Calculated properties

KMgSb [P4/nmm, tetragonal] by PET-OMat-S+D3(BJ) (machine-learned potential) => volume 30.7 A^3/atom [measured: volume 31.65 Å³/atom (diffraction)]